DFT results

Within PET-OMAD-S (machine-learned potential), Bi₂O₂Se in I4/mmm (uniaxial strain ε = -4.5% along [001]) is found to have a lowest ω_opt(Γ) (< 0 if imaginary) of 58.68 cm^-1.
AuIn2 in Fm-3m was studied in GGA-PBEsol, where its electronic density of states near the Fermi level (within about 0.2 eV) equals 0.340 states/eV per atom, its average Fermi velocity equals 11.67 10⁵ m/s, its VRH shear modulus G equals 21.70 GPa, its isotropic Young's modulus in the Voigt–Reuss–Hill (VRH) scheme equals 58.98 GPa, its elastic stiffness c11 equals 94.13 GPa and its elastic stiffness c12 equals 57.49 GPa.
a (001)-oriented Al₂CuTi₃ surface in P2/m (13.6 Å slab) was studied in LDA (remark: doubtful: it includes the strain energy of another functional's geometry), where its surface energy per unit area equals 2.03 J m-2.
GaI₇Pt₂ in I4₁ (compare: mixture) was studied in RPBE against the same mixture, where its RPBE energy relative to the mixture of competing phases equals 62 meV/atom.
Within r²SCAN, Sr2Pt2SiP in P-6m2 (wavelength: 633, thickness: 10) is found to have a C* value in CIELAB colour space of 4, a solar absorptance of a flat surface of 43 %, a VLT of a 10 nm film of 53 % and a width of the energy window where the principal components of Re ε differ in sign of 1.27 eV.
Within r²SCAN, Fe₃Li₃O₁₂Te₂ in P1 is found to have a density of 5.21 g/cm^3, an energy relative to competing phases of 23 meV/atom and an atomisation energy per atom of 4.47 eV/atom.
Cd₉Ga₃Ti₄ in P4/mmm was studied in r²SCAN+rVV10, where its volume equals 18.4 Å3/atom.
Within GGA-PBEsol, cristobalite-type BAsO4 in I-4 is found to have a B_0 of 52 GPa. Measurements on BAsO4 (I-4) find a bulk modulus of 49 GPa (powder, high-pressure X-ray diffraction).
AlAsInSb in P3m1 was studied in GGA-PBEsol, where its length of lattice vector a equals 4.322 Å, its lattice parameter c equals 7.091 Å, its density equals 4.899 g/cm^3 and its mean nearest-neighbor separation equals 2.561 Å.
Within r²SCAN+rVV10, CsCl-type BaTe is found to have an electron effective mass for density of states calculations of 0.74 m0, a minimum directional electron effective mass of 0.35 m0, a largest principal value of the conduction-band effective mass tensor of 0.35 m0, an energy separation to the next conduction band at the CBM of 0.00 eV, a density of states effective mass of holes m_dh of 0.90 m0 and a lowest hole effective mass in any crystal direction of 0.33 m0.
CaMgSi in F4̄3m was studied in r²SCAN+rVV10, where its calculated band-gap energy equals 0.87 eV. When CaMgSi (Pnma) is measured, the band gap is 0.26 eV (photoemission).
Within r²SCAN, AcAlGe in Imma is found to have a density of 6.81 g/cm^3, an atomisation energy per atom of 4.32 eV/atom and a total DOS at the Fermi energy of 0.267 per eV per atom.
HfPdSi in F-43m was studied in PET-OMAD-S (machine-learned potential), where its lowest ω_opt(Γ) (< 0 if imaginary) equals 196.9 cm^-1, its mean phonon thermal conductivity κ_ph at a temperature of 300 K equals 35.53 W m⁻¹ K⁻¹ and its average κ_L at 300 K (isotopically pure) equals 36.94 W m⁻¹ K⁻¹.
Within r²SCAN, rhombohedral KNbO₃ in R3m is found to have a density of 4.60 g/cm^3 and an energy relative to competing phases of -150 meV/atom. In experiments on KNbO3 (perovskite type), the density is 4.62 g/cm³ (X-ray cell volume).
ScMgTl in P63/mmc was studied in r²SCAN, where its ΔH_f equals -0.28 eV/atom.
Within r²SCAN, U2RuN2 in I4/mmm is found to have a volume of 14.7 Å3/atom.